We ran PBEsol on CoTa₇ in Pm3̄, no. 200 (remark: without LO-TO splitting) and found that its highest optical phonon frequency at Γ is 244 cm⁻¹.
We ran r²SCAN on gamma-TeO₂ and found that its average linear thermal expansion coefficient at 100 K is 11.5 ppm/K, its average linear thermal expansion coefficient at 200 K is 15.3 ppm/K, its average linear thermal expansion coefficient at room temperature is 16.9 ppm/K, its average linear thermal expansion coefficient at 400 K is 17.6 ppm/K and its average linear thermal expansion coefficient at 500 K is 18.0 ppm/K. In the lab, TeO2 (amorphous) shows a linear thermal expansion coefficient of 15.5 10⁻⁶/K.
We ran r²SCAN on Am₂O₂Br in C2/m, no. 12 and found that its total spin mag. moment incl. SO coupling is 12.70 μB per formula unit.
We ran r²SCAN on Al₄Pt₂Co in R3̄m, no. 166 and found that its normalized volume derivative of the magnetic moment, (V/M)(dM/dV) is 7.17 and its bulk modulus B is 157 GPa.
When Fm-3m Rh(111) on P-3m1 CaMg2Bi2(0001) is calculated with r2SCAN+rVV10 (remark: this method failed a lab check: work of separation), the work of separation is 2.27 J/m^2.
When C₁₈H₁₀Br₂N₂ in P2₁/c, no. 14 is calculated with LDA, the theoretical direct band gap is 2.141 eV.
When HgC₁₀N₂H₈Br₂ in Cmmm, no. 65 is calculated with r2SCAN+rVV10, the in-plane me* is 2.0 m0, the electron density-of-states effective mass is 3.6 m0, the effective DOS Nc (T = 300 K) is 1.7e+20 cm⁻³, the spacing of the two lowest CBs is 1.14 eV, the hole effective mass is 1.3 m0 and the in-plane hole effective mass m*h,∥ is 0.88 m0.
We ran r2SCAN+U shifted to the HSE06 gap on V₅Tl₂O₁₃ in I4mm, no. 107 and found that its theoretical E_onset − Eg is 0.03 eV, its direct-transition absorption onset at α = 10 × 10⁴ cm⁻¹ is 2.64 eV, its 589 nm absorption coefficient due to k-conserving transitions is 0.00 per μm and its maximum theoretical PV efficiency for a 0.5-micrometer-thick absorber (direct absorption only) is 10.1 %.
We ran r²SCAN on CeMg2Rh in Cmcm and found that its formation energy from the elements is -0.4 eV/atom.
We ran r²SCAN on YCoNi in P-6m2 and found that its bare intraband plasma frequency ħω_p is 1.86 eV, its energy of the lowest plasmon mode is 12.77 eV, its percentage of solar radiation absorbed by an opaque slab is 40 %, its luminous transmittance T_lum for a 10 nm thin film is 16 % and its mean interband ε″ (800–2500 nm) is 41.
We ran r2SCAN shifted to the HSE06 gap on PtAg₂F₆ in P4₂/mnm, no. 136 and found that its direct-transition absorption onset at α = 1 × 10⁴ cm⁻¹ is 3.56 eV, its theoretical E_onset − Eg is 0.24 eV, its direct-transition absorption onset at α = 10 × 10⁴ cm⁻¹ is 3.71 eV, its 589 nm absorption coefficient due to k-conserving transitions is 0.00 per μm and its maximum theoretical PV efficiency for a 0.5-micrometer-thick absorber (direct absorption only) is 1.1 %.
When ZnCo₂La in R3m, no. 160 is calculated with r²SCAN, the reflectivity at 450 nm is 53 %, the reflectivity at 550 nm is 54 %, the reflectivity at 633 nm is 54 % and the reflectivity at 650 nm is 54 %.
We ran r²SCAN on TiBaO₃ in Amm2, no. 38 (remark: without LO-TO splitting) and found that its highest optical phonon frequency at Γ is 545 cm⁻¹. Measurements on TiBaO3 (Amm2) find a highest zone-centre phonon of 532 cm⁻¹ (Raman scattering).
When In on Cd's site next to a vacancy of Cd in zinc-blende CdTe in F-43m is calculated with HSE06, the metastable transition level ε(0/+) measured from the VBM is 0.44 eV, the metastable transition level ε(0/+) measured down from the CBM is 1.08 eV, the metastable transition level ε(-/0) measured from the VBM is 0.21 eV and the metastable transition level ε(-/0) measured down from the CBM is 1.30 eV.
When EuRbS₂ in R3̄m, no. 166 is calculated with r2SCAN+rVV10, the plasma frequency is 1.22 eV, the vF,rms is 1.44 ×10⁵ m/s, the ρ0λ product is 60.9 ×10⁻¹⁶ Ω m², the lowest Drude plasma frequency is 0.33 eV, the max. plasma freq. is 1.47 eV and the ρ0λ along the best axis is 43.1 ×10⁻¹⁶ Ω m².
We ran r²SCAN on Ga₂BaSi₂O₈ in C2/c, no. 15 and found that its energy separation ΔE to the next valence band is 0.00 eV.
When Cu₂GeSe₂S in Cmc2₁, no. 36 is calculated with r²SCAN, the hole effective mass along [010] is 1.1 m0, the c-axis hole effective mass is 1.2 m0 and the hole effective mass along a is 1.8 m0.
We ran r²SCAN on Ca₃P₄ in Fdd2, no. 43 and found that its wavenumber of the highest-lying longitudinal polar phonon is 427 cm⁻¹.
We ran HSE06+SOC on free holes in SnHgS in P2₁/m, no. 11 and found that its Seebeck coefficient (1e+18 cm⁻³ doping, 600 K) is 51 uV/K, its Seebeck coefficient (1e+19 cm⁻³ doping, 600 K) is 55 uV/K, its Seebeck coefficient (1e+20 cm⁻³ doping, 600 K) is 74 uV/K and its Seebeck coefficient (1e+21 cm⁻³ doping, 600 K) is 26 uV/K.
We ran r2SCAN with HSE06 band edges on a N-for-S substitution (N_S) in Cu₂AgPS₄ in Pmn2₁, no. 31 (2a site, fractional coordinates 0, 0.13, 0.59, growth limit where the defect forms most readily) (remark: further charges may be stable) and found that its charge-state +1 formation energy (EF at the VB maximum) is 3.23 eV, its charge-state 0 formation energy (EF at the VB maximum) is 2.26 eV and its charge-state -1 formation energy (EF at the VB maximum) is 2.70 eV.
When InSbO₄ in I4̄, no. 82 is calculated with PBEsol (remark: doubtful: it relaxed to a cell whose proportions differ from the given one's by over 8%), the lowest zone-center optical phonon frequency (negative if imaginary) is 108.2 cm⁻¹.
We ran a dielectric-dependent hybrid+SOC on the SrTi0.75Zr0.25O3/LaGa0.75Al0.25O3 interface, (001) orientation, at the in-plane lattice constant of SrTi0.75Zr0.25O3 and found that its barrier height for holes going from SrTi0.75Zr0.25O3 to LaGa0.75Al0.25O3 is -0.037 eV, its theoretical band gap Eg of SrTi0.75Zr0.25O3 is 3.673 eV and its theoretical band gap Eg of LaGa0.75Al0.25O3 is 5.806 eV.
We ran PBEsol+DMFT on MoHf₂S₆ in R3̄, no. 148 (under an applied pressure of 2 GPa) and found that its largest paramagnetic-state d-shell local moment at long times is 1.367 μB and its largest instantaneous d-shell magnetic moment is 2.148 μB.
When an Al-for-Ga substitution paired with a S-for-N substitution (Al_Ga–S_N) in GaN is calculated with HSE06, the binding energy (positive means attraction) for Fermi energy at the valence band edge is -0.07 eV, the binding energy (positive means attraction) for Fermi energy at mid-gap is -0.07 eV, the binding energy (positive means attraction) for Fermi energy at the conduction band edge is -0.07 eV and the binding energy (positive means attraction) for neutral pair from neutral constituents is -0.07 eV.